In3GaTeSe3 in Cm, no. 8, 2D sheet, 1 monolayer | PBE+D3(BJ) | cleavage energy: 0.3 J m⁻²
AlB2N2P in I-4m2, no. 119 | DFT-PBEsol | frequency of the lowest Γ-point optical mode (negative values denote imaginary frequencies): 278.2 cm⁻¹
B1 ZnO | DFT (LDA) | cell volume per atom: 9 Å3/atom [expt.: ZnO (P63mc): volume = 11.90 Å³/atom (293 K, diffraction)]
InGaAl2N4(11-20) surface in P3m1, no. 156, 8.1 Å thick film | HSE06@PBE | computed band-gap energy: 2.4 eV